Computed values

According to HISS, orthorhombic ZnInTlSiTe4 [No. 23] (under uniaxial strain of +1.5% in the [100] direction) (remark: without LO-TO splitting) has a highest-frequency Γ mode without LO–TO splitting of 371 cm⁻¹.
According to r2SCAN+rVV10, orthorhombic AgYSrTe2S [No. 63] has a conduction-band effective mass along a of 0.34 mₑ, a me* along b of 0.63 mₑ and a conduction-band effective mass along c of 0.93 mₑ.
At the rev-vdW-DF2 level, trigonal SnAl2Rh2 [No. 164] shows a mean density of states in a window of roughly ±0.2 eV centred on EF of 0.449 states/eV per atom.
According to PET-OMat-S (machine-learned potential), rhombohedral AlIn6P4As3 [No. 160] has an isotropic shear modulus μ (Hill approximation) of 29.78 GPa, a Hill-averaged Young's modulus of 75.84 GPa, an elastic modulus C11 of 101.5 GPa, an elastic modulus C12 of 35.80 GPa, an elastic modulus C13 of 29.44 GPa and an elastic modulus C33 of 109.2 GPa.
At the r2SCAN+rVV10 with HSE06 band edges level, Co at the In position (CoIn) in InSb (at the defect's most favorable μ limit) (remark: further charges may be stable) shows a defect formation energy at the valence band maximum (q = -1) of 1.57 eV and a defect formation energy at the valence band maximum (q = -2) of 2.39 eV.
According to r2SCAN+D3(BJ)-ATM, anatase-type SnO2 [I41/amd] has a V/N of 13.5 Å³/atom. As measured, SnO2 (P42/mnm) has a volume of 11.92 Å³/atom (diffraction).
According to mTASK, tetragonal SnCeO4 [No. 129] (2/2 SL) has an electron effective mass m* of 0.44 mₑ.
At the hybrid DFT (HSE06) level, BaAg2PuCl8 [P-1] shows a calculated minimum direct energy gap of 1.28 eV.